With r2SCAN + SOC, we obtain for AgAsO3 (R-3) (remark: The undoped crystal's own electrons and holes change the coefficient by 10 μV/K or more up to 10¹⁹ per cm³ at 900 K, and the second set's often at heavier doping and lower temperature too. Those values hang on the gap, and on giving electrons and holes the same relaxation time. r2SCAN usually makes a gap too narrow. HSE06 gives these bands a gap of 2.17 eV) an intrinsic electrical conductivity divided by the relaxation time at 600 K of 0.00096 ×10¹⁸ per Ω m s and an intrinsic electrical conductivity divided by the relaxation time at 900 K of 0.040 ×10¹⁸ per Ω m s.

With r2SCAN+rVV10, we obtain for KNaTl2Cl4 (P2/m, #10) an effective mass of electrons of 0.72 m0.

With DFT (r2SCAN), we obtain for SrAg10Ga2 (Fmmm, #69) a CIELAB lightness L* of 91, a redness (a*) of 0.00, a yellowness (b*) of 5 and a colour coordinate C* (CIELAB) of 5.

With r2SCAN+rVV10, we obtain for PaF5 (protactinium pentafluoride) (I4/m, #87) a bulk modulus B of 31 GPa.

With DFT (r2SCAN), we obtain for the RhPdAgIn(110) surface (F-43m, #216) (d_slab = 9.0 Å) a specific surface energy of 1.35 J/m2.

With DFT (r2SCAN), we obtain for the Y5Ir2O12(001) surface (C2/m, #12) (Y termination above 2 O) an electron work function of 1.82 eV.

Calculations on BeSnSb2 (I-42d) with HSE06+D3 yield a computed minimum direct band gap of 0.70 eV, a ρ of 5.81 g/cm³ and a decomposition energy ΔE_d (compound minus competing phases) of 18 meV/atom.

Calculations on P-3m1 PtSe2(0001) on R-3c Al2O3(0001) with r2SCAN+rVV10 with HSE06 band edges (remark: this method failed a lab check: a barrier's change between two metals on one substrate) yield a φ_Bn of 5.99 eV and a φ_Bp of 2.21 eV.

With r2SCAN shifted to the HSE06 gap, we obtain for GaRhMoO6 (P42nm, #102) a computed energy difference ΔE (absorption onset minus band gap) of 0.09 eV, an E_onset (direct absorption, α = 10/μm) of 2.18 eV, a 589 nm absorption coefficient due to k-conserving transitions of 6.1 per μm and an ideal PCE at 0.5 μm absorber thickness (direct transitions only) of 28.8 %.

Calculations on the (101) surface of NdSeF (P4/nmm) (ending in Nd over F, from the bulk band edges) with hybrid DFT (HSE06) (remark: 4f levels left out) yield a surface electron affinity of 3.45 eV.

With PBEsol+D3(BJ), we obtain for chalcopyrite AgAlSe2 (I-42d) a cell volume per atom of 23.4 Å3/atom. Experiment gives it a volume of 23.83 Å³/atom (diffraction).

Calculations on Sr2Mg12Au7 (P-6, #174) with DFT (r2SCAN) yield a plasma frequency ω_p of 4.33 eV, a root-mean-square Fermi velocity of 6.02 ×10⁵ m/s, a ρλ of 17.3 ×10⁻¹⁶ Ω m², a lowest plasma frequency ω_p of 3.87 eV, a largest principal plasma frequency of 5.13 eV and a ρ × λ (best axis) of 12.3 ×10⁻¹⁶ Ω m².

With r2SCAN+rVV10, we obtain for a neutral Ba monovacancy (V_Ba) in BaY2S4 (Pnma, #62) (Ba-rich growth conditions) a variation of the total magnetic moment of 0.0 μ_B.

Calculations on Ta3Nb2In (C2/m, #12) with DFT (r2SCAN) yield a ρλ along the worst axis of 21.5 ×10⁻¹⁶ Ω m².

Calculations on Li4NCl (R-3m, #166) with DFT (r2SCAN) yield a vibrational Helmholtz energy A_vib at 50 K of 64 meV/atom, a vibrational Helmholtz energy A_vib at 100 K of 63 meV/atom, a vibrational Helmholtz energy A_vib at 200 K of 55 meV/atom, a vibrational Helmholtz energy A_vib at 298 K of 39 meV/atom, a vibrational Helmholtz energy A_vib at 600 K of -46 meV/atom and a vibrational Helmholtz energy A_vib at 1000 K of -214 meV/atom.

With r2SCAN+rVV10, we obtain for HfS2/SnS bilayer an interfacial binding energy (E_b) of 17.0 meV Å⁻², a separation between the two sheets of 3.27 angstrom and an interface dipole Δ of 0.299 eV.

Calculations on Sb3SBr7 (Cm, #8) with r2SCAN+rVV10 yield an EFG V_zz (S) of -4.55 ×10²¹ V/m², a sulfur electric field gradient (EFG) asymmetry parameter of 0.82, a S NQCC (absolute value) of 7.64 MHz and a position of the highest-frequency peak in the sulfur NQR spectrum of 4.22 MHz.

With hybrid DFT (HSE06), we obtain for FrCuThS3 (Cmcm, #63) a computed E_gap of 2.93 eV.

With DFT (r2SCAN), we obtain for the LaPt5(0001) surface (P6/mmm, #191) (3 Pt termination above LaPt2) an electron work function of 5.47 eV.

With r2SCAN+rVV10, we obtain for Tl3USe3 (P21/m, #11) a U-projected spin moment magnitude from a calculation with spin-orbit coupling of 2.34 μ_B and a net spin magnetic moment including spin–orbit interaction of 2.58 μB per formula unit.

With DFT (r2SCAN), we obtain for KCm(NH2)4 (C2/c, #15) a minimum N–H interatomic distance of 1.02 angstrom, a Cm–N nearest-neighbor distance of 2.42 angstrom and a minimum K–N interatomic distance of 2.88 angstrom.

Calculations on Co3Zn5 (Cmmm, #65) with DFT (r2SCAN) yield a shear modulus of 56.9 GPa, an elastic modulus (E) of 150 GPa, a Poisson coefficient of 0.32, a ρ of 8.37 g/cm³, a bulk modulus of elasticity of 136 GPa and an A^U of 2.5.

Calculations on Hf3Cu2In3 (P-62m, #189) with DFT (r2SCAN) yield a shear modulus of 56.8 GPa, an elastic modulus (E) of 147 GPa, a Poisson coefficient of 0.29, a ρ of 11 g/cm³, a bulk modulus of elasticity of 117 GPa and an A^U of 1.1.

Calculations on the ZnAl2SeS3(001) surface (P1, #1) (a half layer of Al termination above Se, from the bulk band edges) with hybrid DFT (HSE06) yield a surface electron affinity of 3.37 eV.

Calculations on Tl2Ag2US4 (C2/m, #12) with DFT (r2SCAN) yield a per-atom electron population of the occupied Tl(6s) states of 1.9, a DOS-weighted average of E − E_VBM over occupied Tl 6s states of -5.11 eV, a per-atom electron population of the occupied Tl(6p) states of 0.9, a per-atom electron population of the occupied Ag(4d) states of 9.8, a DOS-weighted average of E − E_VBM over occupied Ag 4d states of -4.30 eV and a per-atom electron population of the occupied U(6d) states of 2.3.

With DFT (PBEsol), we obtain for ZrFeNi4 (F-43m) a cell volume per atom of 12.2 Å3/atom.

With HSE06 + SOC, we obtain for the In0.25Al0.25Ga0.5As/Zn0.125Mg0.875S0.0625Se0.9375 heterojunction, pseudomorphic on In0.25Ga0.75As(110) a valence-band offset (In0.25Al0.25Ga0.5As minus Zn0.125Mg0.875S0.0625Se0.9375) of 1.65 eV, a computed E_g(In0.25Al0.25Ga0.5As) of 1.31 eV and a computed E_g(Zn0.125Mg0.875S0.0625Se0.9375) of 3.32 eV.

With DFT (r2SCAN), we obtain for Rh6Ga2B (Fm-3m) a ⟨V_Bader⟩(Rh) of 15.2 Å^3, a ⟨V_Bader⟩(Ga) of 11.7 Å^3 and a ⟨V_Bader⟩(B) of 5.1 Å^3.

Calculations on the 4H-SiC–a-Mg0.9Zr0.1O1.1 interface with dielectric-dependent PBE0 (remark: a learned potential made the glass) yield a computed insulator band gap of 5.74 eV.

With DFT (r2SCAN), we obtain for Ba6Ga2O (P21/c, #14) a phonon mean-free-path at a normalised accumulated thermal conductivity of 0.5 at 300 K (Peierls–Boltzmann equation, r²SCAN) of 24.5 nm and a four-phonon contribution to the total scattering rate of heat-carrying phonons at 300 K (BTE, r2SCAN) of 10.6 %.

Calculations on the 121Sb Mössbauer spectrum of NiPd3Sb8 (R-3) with DFT (r2SCAN) yield a ⟨δ⟩ relative to InSb of -1.11 mm/s.

Calculations on Be interstitial migration in GaAs (gallium arsenide) (zinc-blende, q=+2) with hybrid DFT (HSE06) yield a 3D migration barrier of 0.74 eV.